Simulation summary

In the lab, ZnS (sphalerite, F-43m) at ambient pressure shows a band gap of 3.6 eV. We ran GGA-PBE on zinc-blende ZnS (at 7.5 GPa) and found that its calculated electronic band gap is 2.41 eV.

As measured, GeTe (amorphous) has an optical gap of 0.52 eV (298 K, photon energy where absorption coefficient is 100 cm-1). When GeTe (Pnma) is calculated with HSE, the calculated electronic band gap is 0.54 eV.

Measurements on NbN (Fm-3m) at ambient pressure find a band gap of 0 eV (a metal, no gap). When WC-type niobium(III) nitride (at 3 GPa) is calculated with GGA-PBEsol, the calculated electronic band gap is 0.00 eV.

When BN (phase not stated) is measured, the band gap is 5.9 eV (298 K). When BN (P63/mmc) is calculated with r²SCAN+D3(BJ), the calculated electronic band gap is 1.86 eV.

When ZnMg3O4 (I4/mmm, No. 139) (+3.6% biaxial strain in the (001) plane) is calculated with SCAN, the calculated electronic band gap is 3.20 eV.

As measured, unstrained AlAs (F-43m) has a band gap of 2.16 eV (approximate). When aluminium arsenide (+0.8% uniaxial strain along [001]) is calculated with GW (G₀W₀@PBE), the calculated electronic band gap is 1.99 eV.

When unstrained NaBr (rock-salt, Fm-3m) is measured, the band gap is 7.5 eV (approximate). We ran GW (G₀W₀@PBE) on sodium bromide (Fm-3m, No. 225) (on the lattice of NaCl) and found that its calculated electronic band gap is 7.40 eV.

When PbPd4As3 (Imm2, No. 44) is calculated with r²SCAN, the calculated electronic band gap is 0.00 eV.

We ran r²SCAN+rVV10 on FeLi2Te2 (Ibam, No. 72) and found that its calculated electronic band gap is 0.94 eV.

We ran GGA-PBEsol on Ti2GaTlS6 (Pmm2, No. 25) (+1.6% biaxial strain in the (001) plane) (remark: doubtful) and found that its calculated electronic band gap is 0.00 eV.

In the lab, bulk Mo2C (Pbcn) shows a band gap of 0 eV (a metal, no gap). When the molybdenum hemicarbide(001) surface (Pbcn, No. 60) (10.4 Å film) is calculated with revPBE, the calculated electronic band gap is 0.00 eV.

When tungsten diarsenide (C2/m, No. 12) is calculated with HSE, the calculated electronic band gap is 0.00 eV.

When VCo2CuS4 (Cmm2, No. 35) is calculated with r²SCAN, the calculated electronic band gap is 0.57 eV.

When Ba3(CN2)2Te (P-3m1) is calculated with r²SCAN, the calculated electronic band gap is 1.84 eV.

We ran HSE on AlHgCuBr6 (P1, No. 1) and found that its calculated electronic band gap is 3.20 eV.

Measurements on CuI (cubic (Td)) find a band gap of 3.12 eV (single crystal, direct). We ran PBE0 on wurtzite cuprous iodide (P63mc, No. 186) and found that its calculated electronic band gap is 3.44 eV.

When Al4Bi2O9 (Pbam, No. 55) is calculated with an optimally tuned hybrid with spin-orbit coupling, the calculated electronic band gap is 4.93 eV.

When ReCrWP (I-42m, No. 121) is calculated with r²SCAN, the calculated electronic band gap is 0.00 eV.

Experiment gives GaP (F-43m) a band gap of 2.24 eV (300 K). When gallium monophosphide is calculated with HSE06@PBE, the calculated electronic band gap is 2.24 eV.

When InCu2NaI6 (C2, No. 5) is calculated with HSE, the calculated electronic band gap is 1.61 eV.

We ran r²SCAN on CdSi2As2 (I41/amd, No. 141) and found that its calculated electronic band gap is 0.00 eV.

When U5K8Cs2O20 (I4/mmm, No. 139) is calculated with HSE, the calculated electronic band gap is 3.81 eV.

We ran HSE on AgMo3Te3 (P63/m) and found that its calculated electronic band gap is 0.00 eV.

We ran HSE on SnSi3 (P3m1, No. 156) (+1.2% uniaxial strain along [1-100]) (remark: doubtful) and found that its calculated electronic band gap is 0.45 eV.

When orthorhombic rubidium perchlorate is calculated with HSE, the calculated electronic band gap is 7.74 eV.

When Ir4Mg4BP (C2, No. 5) (no spin) is calculated with r²SCAN, the calculated electronic band gap is 0.00 eV.

When Ru2NdB2 (Fddd, No. 70) (no spin) is calculated with GGA-PBE (remark: 4f levels left out), the calculated electronic band gap is 0.00 eV.

When lithium borocarbide (P63/mmc, No. 194) (at 12 GPa) is calculated with GGA-PBEsol, the calculated electronic band gap is 0.75 eV.

When Na2RbBN2 (I4/mmm, No. 139) is calculated with HSE, the calculated electronic band gap is 3.19 eV.

In experiments on Zr (P63/mmc), the band gap is 0 eV (a metal, no gap). We ran AM05 on face-centered cubic zirconium and found that its calculated electronic band gap is 0.00 eV.

When InRbBr2 (Amm2, No. 38) is calculated with HSE, the calculated electronic band gap is 2.08 eV.

When Mg2CaAs2 (P-3m1, No. 164) is calculated with r²SCAN, the calculated electronic band gap is 1.67 eV.